CaSn(CO3)2 [P-1, no. 2]; r²SCAN+rVV10; mean atomic volume: 13 Å³/atom
TiRe3S6Te2 [P3m1, no. 156]; BEEF-vdW; mean atomic volume: 21 Å³/atom
Nb5MoSn2 [P-4m2, no. 115]; r²SCAN; mean atomic volume: 18 Å³/atom
Pb7Bi4Se13 [C2/m, no. 12]; HSEsol; mean atomic volume: 28 Å³/atom [experiment: volume = 28.80 Å³/atom (300 K, diffraction)]
vanadium(V) fluoride [P4/n, no. 85], pressurized to 6 GPa; SevenNet-l3i5+D3(BJ) (machine-learned potential); mean atomic volume: 11 Å³/atom [experiment: VF5 (Pnma) at ambient pressure: volume = 14.16 Å³/atom (diffraction)]
CrB-type niobium monoboride, (001) plane strained biaxially by +0.75%; GGA-PBEsol; mean atomic volume: 11 Å³/atom [experiment: unstrained NbB (Cmcm): volume = 11.39 Å³/atom (diffraction)]
La0.733Y0.267Ir3B2 [P6/mmm, no. 191], chemically disordered alloy; r²SCAN; mean atomic volume: 14 Å³/atom
distrontium germanide [Fm-3m, no. 225], uniaxial strain ε = -1% along [111]; SevenNet-0 (machine-learned potential); mean atomic volume: 37 Å³/atom [experiment: unstrained Sr2Ge (Pnma): volume = 33.67 Å³/atom (diffraction)]
platinum disulphide [R-3m, no. 166], pressurized to 6 GPa; DFT-LDA; mean atomic volume: 19 Å³/atom [experiment: PtS2 (P-3m1) at ambient pressure: volume = 18.26 Å³/atom (diffraction)]
Pt5Pd [Cmmm, no. 65]; HISS+SOC; mean atomic volume: 15 Å³/atom
ordered Mg1.75Cd0.75Zn0.5As2 [Pmm2, no. 25]; r²SCANh; mean atomic volume: 24 Å³/atom
CaGa4 [I4/mmm, no. 139]; DFT-LDA; mean atomic volume: 19 Å³/atom
La4GeZrO10 [Amm2]; GGA-PBEsol; mean atomic volume: 17 Å³/atom
Ta2Mo4C3N3 [P-62m]; r²SCAN; mean atomic volume: 10 Å³/atom
ordered In0.5Ga0.5BN2 [I-42m, no. 121], uniaxial strain ε = +1.6% along [001]; PET-OMat-S (machine-learned potential); mean atomic volume: 9 Å³/atom
YZr5N8 [I-4]; r²SCAN; mean atomic volume: 11 Å³/atom
Sc2CSe [P63/mmc, no. 194]; HSE12s; mean atomic volume: 16 Å³/atom
PtPd4Ag4 [I4/mmm, no. 139]; EAM (force field); mean atomic volume: 16 Å³/atom
Pd8Au2Te [Immm, no. 71]; r²SCAN; mean atomic volume: 17 Å³/atom
Mn8N [Fm-3m, no. 225]; vdW-DF-cx (remark: doubtful); mean atomic volume: 10 Å³/atom
zinc blende stannous telluride; r²SCAN+rVV10; mean atomic volume: 45 Å³/atom [experiment: SnTe (Fm-3m): volume = 31.45 Å³/atom (diffraction)]
Pd2Pt4Cu3 [P3m1, no. 156]; r²SCAN; mean atomic volume: 14 Å³/atom
CaRh2O4 [Pnma, no. 62]; r²SCAN; mean atomic volume: 11 Å³/atom [experiment: volume = 10.48 Å³/atom (diffraction)]
TiRh6Al5 [Cmmm]; optPBE-vdW; mean atomic volume: 14 Å³/atom